Experimentally, TaB2 (P6/mmm) at ambient pressure has a shear modulus of 228 GPa (powder) and a Young's modulus of 550 GPa. PET-OMAD-S (machine-learned potential) predicts that AlB2-type tantalum diboride in P6/mmm (at 9 GPa) has a VRH shear modulus G of 212.2 GPa, a Hill Young's modulus EH of 508.2 GPa, a single-crystal elastic constant C11 of 565.3 GPa, a single-crystal elastic constant C12 of 135.4 GPa, a single-crystal elastic constant C13 of 172.1 GPa and a single-crystal elastic constant C33 of 438.6 GPa.
DFT-PBEsol predicts that rock-salt yttrium monoselenide (-2% biaxial strain in the (001) plane) has an ab-plane ρ × λ of 9.998 10⁻¹⁶ Ω m², a ρλ figure of merit for c-axis transport of 10.49 10⁻¹⁶ Ω m², an elastic strain energy of 15.18 meV atom⁻¹ and an average in-plane stress (tensile positive) of -5.537 GPa.
DFT-r2SCAN gives LaOsO4 in P2/c a calculated density of 7.97 g/cc, a formation energy with respect to competing phases of 67 meV atom⁻¹ and an atomization energy per atom of 6.13 eV per atom.
DFT (LDA) gives TiCo2Mn in Fm-3m a lowest optical-branch frequency at the BZ center (negative for an imaginary mode) of 227.3 1/cm.
DFT-PBEsol gives V7Mn in Im-3m a net magnetization of 0.00 Bohr magnetons per atom.
In experiments on Hf (P63/mmc), the shear modulus is 54.7 GPa (298 K, ultrasonic interferometry), the Young's modulus is 138 GPa (hexagonal, 298 K), the C11 is 181.1 GPa (single crystal, 298 K) and the C12 is 77.2 GPa (single crystal, 300 K). DFT-PBEsol predicts that alpha-hafnium metal has a near-Fermi-level density of states (DOS, window half-width ≈ 0.2 eV) of 0.794 states/eV per atom, a Fermi velocity averaged over the Fermi surface of 3.542 10⁵ m/s, a VRH shear modulus G of 55.61 GPa, a Hill Young's modulus EH of 143.7 GPa, a single-crystal elastic constant C11 of 189.4 GPa and a single-crystal elastic constant C12 of 76.51 GPa.
In the lab, Zr2Au (I4/mmm) shows a volume of 20.52 Å³/atom (diffraction). r2SCAN+rVV10 gives Zr2Au in I4/mmm an average volume per atom of 20.9 Å^3/atom.
r2SCAN+rVV10 gives Ag2GeBr6 in R-3 a formation enthalpy of -0.48 eV per atom.
r2SCAN+rVV10 gives AgFeSe2 in Pmc21 a formation enthalpy of -0.27 eV per atom.
Boltzmann equation in r2SCAN predicts that Hg2GeS4 in Pmn21 has a Tr(κL)/3 (r2SCAN, T = 300 K) of 0.58 W/m·K.
DFT-PBEsol gives ordered Rb0.5K0.5CdF3 in P4/mmm (on the lattice of RbKHg2F6) a calculated Eg^dir of 4.045 eV.
In experiments on unstrained BN (cubic, F-43m), the thermal conductivity is 6 W/(cm K) (polycrystal). In experiments on unstrained BN (hexagonal, P63/mmc), the thermal conductivity is 390 W/(m K) (in the basal plane, 298 K, bulk) and the thermal conductivity is 1.7 W/(m K) (polycrystal, along c, 298 K, pyrolytic BN, textured). DFT-PBEsol predicts that wurtzite boron nitride (+2% biaxial strain in the (10-10) plane) has a lowest optical-branch frequency at the BZ center (negative for an imaginary mode) of 463.1 1/cm, a Tr(κL)/3 at 300 K of 572.0 W/m·K, an in-plane (⊥ c) lattice thermal conductivity at 300 K of 589.4 W/m·K, a lattice thermal conductivity parallel to c (300 K) of 537.0 W/m·K and an orientation-averaged phonon thermal conductivity at 300 K for isotopically pure material of 1083 W/m·K.
r2SCAN, quasi-harmonic to first order gives inverse perovskite Sc3AlN a r²SCAN orientation-averaged coefficient of linear thermal expansion at 300 K of 7.9 ×10⁻⁶ K⁻¹, a mean αL (r²SCAN, 300–1000 K) of 9.1 ×10⁻⁶ K⁻¹, an average Grüneisen parameter at 300 K (r2SCAN) of 1.29 and an isochoric temperature derivative of pressure at 300 K from r2SCAN of 2.69 MPa/K.
DFT-r2SCAN gives Cs2Ga2GeAs4 in Ibam a calculated direct gap Eg^dir of 1.11 eV.
DFT-HSE06 predicts that CuZn2AlTe4 in I-4 has a calculated bandgap of 2.04 eV.
DFT-r2SCAN predicts that La3Ti2O7 in I4/mmm has an average volume per atom of 13.2 Å^3/atom.
Experiment gives In0.5Al0.5N (alloy, wurtzite, P63mc) an optical gap of 2.56 eV (film, sputtered on sapphire, degenerate n-type 10^20-10^21 cm-3, Burstein-Moss shifted). HSE06@PBE predicts that ordered In0.5Al0.5N in P3m1 (-1.2% biaxial strain in the (10-10) plane) has a calculated bandgap of 2.10 eV.
Experiment gives SiP2 (Pa-3) a volume of 15.28 Å³/atom (diffraction). DFT-HSE06 predicts that silicon diphosphide (SiP2) in P-421m has an average volume per atom of 21.3 Å^3/atom.
G0W0@r2SCAN gives HfGeAs2Te6 in Cm (gap: G0W0, wavelength: 1064, thickness: 500) a calculated G0W0 band gap to which the spectrum is shifted of 0.56 eV.
DFT-r2SCAN predicts that CsTl4BrCl4 in P-3m1 has a net magnetization of 0.00 Bohr magnetons per atom.
DFT-r2SCAN predicts that TiNb in Pm-3m has a max. atomic moment of 0.92 μB, a saturation magnetic polarisation Js of 0.00 T, an absolute spin polarisation at the Fermi level of 0.0 % and an energy by which FM order is favored over the best competing order of -38.4 meV per magnetic atom.
r2SCAN+rVV10 gives sodium magnesium orthophosphate (NaMgPO4) in P21 (remark: without LO-TO splitting) a highest Γ-point phonon frequency of 1147 1/cm.
r2SCAN+U gives CaUF6 in P42/m an average volume per atom of 14.4 Å^3/atom.
r2SCAN gives (Na, Ge)-codoped SnS (10^19.42 and 10^20.7 cm⁻³, respectively) grown at 200 °C and an anion share of 1 (remark: in holes, at the solubility limit) a log10 of the doping limit in cm⁻³ of 19.25.
DFT-PBE predicts that Hf6Co8Ni8P7 in Fm-3m has a largest local spin magnetic moment μ_spin of 0.000 μB.
DFT-r2SCAN gives CaNiCu3Al in Amm2 a calculated density of 5.83 g/cc, a formation energy with respect to competing phases of 59 meV atom⁻¹, an atomization energy per atom of 3.91 eV per atom and a DOS at the Fermi level of 0.48 per eV per atom.
As measured, GaP (F-43m) at ambient pressure has a band gap of 2.26 eV (300 K). GW (G0W0@PBE) gives gallium monophosphide (GaP) (at 2 GPa) a calculated bandgap of 2.14 eV.
HSE06 with spin-orbit coupling predicts that AgBiHgBr6 in R3 has a conduction-band-edge spin splitting calculated with HSE06 of 242 meV, a HSE06 band gap including spin-orbit coupling of 2.83 eV, a HSE06 spin splitting at the valence band maximum of 49 meV, a HSE06 lowest direct band gap minus fundamental band gap, both including spin–orbit coupling of 0.06 eV and a valley splitting at the valence band maximum (HSE06) of 49 meV.
DFT-r2SCAN predicts that Li5SeS2 in P3m1 has a calculated bandgap of 1.27 eV.
As measured, NaHF2 (R-3m) at ambient pressure has a = 3.474, c = 13.75 Å (diffraction) and a density of 2.14 g/cm³. DFT-PBEsol predicts that NaHF2 in R-3m (at 4 GPa) has a length of lattice vector a of 3.295 angstrom, a cell length c of 13.75 angstrom, a calculated density of 2.389 g/cc, a nearest-neighbor distance averaged over all atoms of 1.408 angstrom, a shortest Na nearest-neighbour distance of 2.226 angstrom and a longest Na bond length in the first coordination shell of 2.226 angstrom.
r2SCAN+D4 predicts that AgBiSBr2 in Cmcm has a formation enthalpy of -0.57 eV per atom.
DFT-HSE06 gives ScTaO3F2 in Cc a calculated direct gap Eg^dir of 5.28 eV and a calculated Eg (with SOC) of 5.19 eV.